Computed values

AgMg2F5 [Cmcm] / a hybrid's calculation of manganese's light (HSE06 ΔSCF on r2SCAN+U's structure, scaled to measurement) / emission energy E_em of Mn²⁺: 2.199 eV
schafarzikite-type ZnSb₂O₄ / a hybrid's calculation of manganese's light (HSE06 ΔSCF on r2SCAN+U's structure, scaled to measurement) / emission energy E_em of Mn²⁺: 1.589 eV